Crystal  Space group  experimental value  Theory  Volume [A^3/atom]
wurtzite MgTe  #186  volume = 32.42 Å³/atom (diffraction)  PET-OMAD-S (machine-learned potential)  33.3
IrHf  #63  -  r2SCAN  17.8
fluorite-type LuH2  -  volume = 10.62 Å³/atom (diffraction)  PBE+D3(BJ)  10.2
β-PbCsI3  -  PbCsI3 (Pnma): volume = 47.46 Å³/atom (295 K, diffraction)  PBE  50.8